DFT results

cubic Ba2NdSbO6 (space group Fm-3m) | r2SCAN meta-GGA | V/N 15.9 Å³ per atom; vs experiment: volume = 15.59 Å³/atom (diffraction)
tetragonal Ba2CuAmO6 (space group I4/m) | r²SCAN+U | V/N 14.5 Å³ per atom
trigonal CsYS2O8 (space group P-3m1) | SevenNet-0 (machine-learned potential) | V/N 19.2 Å³ per atom
monoclinic MgZnC3 (space group P2/c), 2/2 superlattice | vdW-DF2 | V/N 13.1 Å³ per atom